Simulation summary

Q: What does r2SCAN give for K3BC2N2 in #8?
A: The atomic volume is 21 Å^3/atom.

Task: estimate the LDA result for calcite CaCO3 (+1.5% uniaxial deformation along [0001]).
Answer: calculated bandgap energy 5.0 eV

Q: What does PBE give for pyrite CuS2?
A: The E_f is -0.1 eV/atom.

Task: estimate the r2SCAN result for SrPd2Cd2 in #139.
Answer: net magnetization 0.0 μB per atom

Task: estimate the PBE result for LuScIr2 in #225.
Answer: calculated density 14.00 g/cc, cohesive energy 6.67 eV/atom and density of states at the Fermi energy 0.31 per eV per atom

Task: estimate the r2SCAN result for TiCuSiP in #129.
Answer: calculated density 5.20 g/cc, E_hull (compound itself excluded from the hull) 70 meV atom⁻¹, cohesive energy 4.77 eV/atom and density of states at the Fermi energy 0.22 per eV per atom

Task: estimate the r2SCAN result for LuBi2O4I in P4/mmm.
Answer: net magnetization 0.0 μB per atom

Task: estimate the LDA result for InTe in P63/mmc.
Answer: E_f -0.3 eV/atom
In experiments on InTe (I4/mcm), the formation enthalpy is -17.2 kcal/mol (298 K).

Task: estimate the r2SCAN result for RaCO3 in #59.
Answer: E_f -2.4 eV/atom

Q: What does PBE give for FeCo2B in #82?
A: The E_f is -0.2 eV/atom.

Task: estimate the r²SCAN+D4 result for LiOH·4H2O in #1.
Answer: calculated density 1.58 g/cc and E_hull (compound itself excluded from the hull) 33 meV atom⁻¹

Task: estimate the PBE+D3 result for β-Sb2Te3 (remark: doubtful: it includes the strain energy of another functional's geometry).
Answer: E_f -0.1 eV/atom
Measurements on Sb2Te3 (R-3m) find a formation enthalpy of -59.05 kJ/mol (powder, 298 K, EMF with glycerol electrolyte).

Task: estimate the r2SCAN result for K2PdC6Sb2 in #164.
Answer: r2SCAN square-wire resistivity ρ (w = 8 nm, T = 300 K) 27.8 μΩ-cm

Task: estimate the PET-OMAD-S (machine-learned potential) result for Hf2TiN3 in #139.
Answer: atomic volume 11 Å^3/atom

Q: What does r²SCAN+rVV10 give for HfTiCCl2 in #164?
A: The net magnetization is 0.0 μB per atom.

Task: estimate the PET-OMat-S (machine-learned potential) result for PdNi3GeSi3 in #6.
Answer: atomic volume 13 Å^3/atom

Q: What does HSE06 give for BaCaF6 in #10?
A: The calculated bandgap energy is 2.2 eV.

Q: What does PBE give for NbCr2Si6 in #21 (under biaxial strain of -2% in the (001) plane)?
A: The density of states within about 0.2 eV of the Fermi energy is 0.472 states/eV per atom, the strain energy per atom is 13.91 meV atom⁻¹ and the ⟨σ_∥⟩ (tension positive) is -8.646 GPa.

Q: What does Boltzmann equation in PBEsol give for RbZnAlP2 in #156 (temperature: 300)?
A: The directionally averaged lattice thermal conductivity κ_l at room temperature from the phonon BTE with PBEsol force constants is 4.82 W/(m·K), the smallest eigenvalue of κ_lat (PBEsol, phonon BTE, T = 300 K) is 1.98 W/(m·K), the PBEsol-BTE phonon thermal conductivity anisotropy factor (maximum/minimum) at room temperature is 3.15, the average phonon linewidth-to-frequency ratio at room temperature from the Boltzmann transport equation with PBEsol is 1.7 % and the relative contribution of phonon coherences to the lattice thermal conductivity at room temperature (BTE, PBEsol) is 2 %.

Task: estimate the r2SCAN result for Cs2AgBiCl6 double perovskite in Fm-3m.
Answer: atomic volume 32 Å^3/atom
Experimentally, it has a volume of 31.43 Å³/atom (293 K, diffraction).

Q: What does PET-MAD-S 1.6 (machine-learned potential) give for GeSi3 in #115 (shear strain of +4.5% between the [110] and [001] directions)?
A: The strain energy per atom is 8.152 meV atom⁻¹ and the shear stress is 2.859 GPa.

Q: What does HSE06 give for LiTbW2O8 in C2 (remark: 4f levels left out)?
A: The calculated bandgap energy is 5.4 eV.

Q: What does r2SCAN give for NdAlH6 in #166 (remark: 4f moments left out)?
A: The net magnetization is 0.0 μB per atom.

Q: What does WC give for SiGe in #187 (under biaxial strain of -2.4% in the (10-10) plane)?
A: The atomic volume is 21 Å^3/atom.